Computed values

We ran r2SCAN+rVV10 on monoclinic Ag₅BiTe₆ [#12] and found that its volume per atom is 25.7 Å3/atom. We ran r2SCAN+rVV10 on ZrHfS3Se [P3m1] and found that its volume per atom is 23.3 Å3/atom. When tetragonal Cs₂CaTa₂O₇ [#139] is calculated with r2SCAN, the volume per atom is 16.0 Å3/atom. We ran r2SCAN on CsNaTc2O8 [R-3m] and found that its volume per atom is 17.7 Å3/atom. When tetragonal FeGa₃ (iron trigallide) [#136] is calculated with r2SCAN+D4, the volume per atom is 15.3 Å3/atom. Measurements on FeGa3 (P42/mnm) find a volume of 16.07 Å³/atom (diffraction). When rhombohedral CaGa₂SnO₆ [#148] is calculated with r2SCAN, the volume per atom is 12.9 Å3/atom. We ran rev-vdW-DF2 on 1T-hafnium disulphide [#164] and found that its volume per atom is 22.0 Å3/atom. When Rb2SnI2Br2 [I4/mmm] is calculated with r2SCAN+rVV10, the volume per atom is 42.7 Å3/atom. We ran r2SCAN+rVV10 on AlS [C2/m] and found that its volume per atom is 22.0 Å3/atom. When BaRh2GaGe [I4mm] is calculated with r2SCAN, the volume per atom is 21.1 Å3/atom. We ran r2SCAN on monoclinic RbHf₂S₄ [#11] and found that its volume per atom is 26.5 Å3/atom. When triclinic Ag₂Au₂SnGeO₄ [#2] (2/2 SL) is calculated with PBEsol, the volume per atom is 15.8 Å3/atom.